Computed values

Within HSE06, ZrCuSiAs-type LaZnAsO is found to have a calculated least direct gap of 1.29 eV. Experiment gives LaZnAsO (P4/nmm) a band gap of 1.5 eV (tetragonal ZrCuSiAs-type, quoted from earlier work). Within HSEsol, CdZnSiTe₄ [I-4, #82] is found to have a calculated least direct gap of 1.97 eV, a density of 5.63 g/cm³ and an energy above competing phases of 4 meV/atom.